Computed values

formula; symmetry; system; theory; remark; result; observed
Ta; Im-3m; +1.5% biaxial strain in the (001) plane; PBEsol; -; volume 18 Å³ per atom; unstrained Ta (Im-3m): volume 18.01 Å³/atom (diffraction)
LiMg2Ir3; P-62m; -; r2SCAN; -; "density 12.21 g/cm³; cohesive energy 4.67 eV/atom; states at Fermi level 0.63 per eV per atom"; -
La3MgN; Pm-3m, #221; -; r2SCAN; -; "density 5.43 g/cm³; energy above competing phases -37 meV/atom; cohesive energy 4.37 eV/atom; states at Fermi level 0.86 per eV per atom"; -
zirconium monoiodide (ZrI); P-3m1, #164; -; rev-vdW-DF2; -; "density 6.32 g/cm³; states at Fermi level 0.76 per eV per atom"; -
wurtzite zinc oxide; P63mc, #186; -; a fit to the RPA's screening (on r2SCAN's bands); -; inverse range of the screening 1.38 Å⁻¹; -
Fe2CoNi; Cmcm, #63; -; PET-OMat-S (machine-learned potential); without LO-TO splitting; highest zone-center phonon frequency 286 cm⁻¹; -
antimony(III) oxyfluoride (SbOF); Pnma, #62; -; r2SCAN; -; "density 4.53 g/cm³; energy above competing phases 20 meV/atom; cohesive energy 3.98 eV/atom"; -
Hf2ZrTaN4; I-4m2, #119; -; RPBE; -; formation energy -1.3 eV per atom; -
CsNaCu2Se2; P-3m1, #164; -; r2SCAN; -; "density 5.10 g/cm³; cohesive energy 3.19 eV/atom"; -
alpha-LiFeO2-type lithium indium oxide; -; -2.4% biaxial strain in the (001) plane; RPBE; -; calculated smallest direct gap 2.099 eV; -
BaTh4Co4; Pmmn; (001) surface, no spin; r2SCAN+rVV10; -; work function 2.6 eV; -
Na2OsSbO6; R32, #155; -; r2SCAN+rVV10; -; "largest atomic moment 1.08 μB; magnetisation 0.00 T; lead of parallel spins over the best other order -262 meV per magnetic atom"; -
Sn7Ge; P-43m; -; PET-OMAD-S (machine-learned potential); -; "shear modulus (Hill average) 18.50 GPa; Young's modulus (Hill average) 48.14 GPa; highest zone-centre vibration of the computed cell 199.7 cm⁻¹; energy of mixing from Ge and Sn in the Fd-3m structure 20.32 meV/atom; Poisson's ratio (Hill average) 0.301; Vickers hardness (empirical estimate) 2.794 GPa"; -
AlBN2; P3m1; -2.25% uniaxial strain along [1-100]; PBE; doubtful; mean electron effective mass 0.47 electron masses; -
Be-doped GaAs (10^20.18 cm⁻³) grown at 900 °C with an anion share of 0.6; -; -; VASP (PBEsol); in holes, at the solubility limit; log10 of the doping limit per cm³ 20.85; -
ordered Hf0.5Zr0.5Se2; P21/m, #11; 2D form, 2 layers; PET-OMat-S+D3(BJ) (machine-learned potential); -; cleavage energy 0.5 J/m²; -
Nb2BAs; P63/mmc, #194; -; PET-OMAD-S (machine-learned potential); -; volume 15 Å³ per atom; -
CaMg2Sb2; P-3m1; -; LDA; -; hole mass (harmonic mean over directions) 0.208 m_e; -
zincblende gallium arsenide; -; at 1.5 GPa; PBEsol; without LO-TO splitting; highest zone-center phonon frequency 270 cm⁻¹; GaAs (F-43m) at ambient pressure: highest zone-centre phonon 267.5 cm⁻¹ (zone-centre TO phonon)
CsBrClF; P4mm, #99; -; r2SCAN+rVV10; -; net magnetic moment 0.0 μB per atom; -
CeRhPt; Imma, #74; -; r2SCAN; -; net magnetic moment 0.3 μB per atom; -
YPtAl; Pnma, #62; -; r2SCAN; -; "share of sunlight that a flat surface absorbs 42 %; plasmonic quality −ε1/ε2 at 450 nm 0.22; reflectance at 450 nm 49 %; contrast of the reflectance between polarisations at 450 nm 27 points"; -
BaPt2Cu3; P6/mmm, #191; -; r2SCAN; -; volume 18 Å³ per atom; -
RbCoO2; Pbca, #61; -; r2SCAN+U; -; volume 16 Å³ per atom; -
SrHfS3; Cmcm; -; r2SCAN+rVV10; -; formation energy -2.1 eV per atom; -
CaCN2; R-3m; -; WC; -; lowest optical phonon at the zone centre (negative if imaginary) 254.7 cm⁻¹; -
alpha-quartz silica; -; +0.5% biaxial strain in the (0001) plane; PBEsol; -; "energy relative to the unstrained cell -0.025 meV/atom; mean in-plane stress, positive in tension 0.382 GPa"; -
LiMgAgSn; F-43m, #216; -; PBEsol; -; lowest optical phonon at the zone centre (negative if imaginary) 115.2 cm⁻¹; -
VWCN; R3m, #160; -; r2SCAN; -; formation energy -0.4 eV per atom; -
TaNb2N3; P-6m2; neutral Nb vacancy, 24-atom cell; PBEsol; -; density of states within about 0.4 eV of the Fermi level 0.298 states/eV per atom; -
cubic double perovskite barium iron molybdate; -; -; r2SCAN+U; -; "density 6.44 g/cm³; energy above competing phases -10 meV/atom"; -
Cu2RhPt; I4/mmm, #139; -; PBEsol; -; volume 13 Å³ per atom; -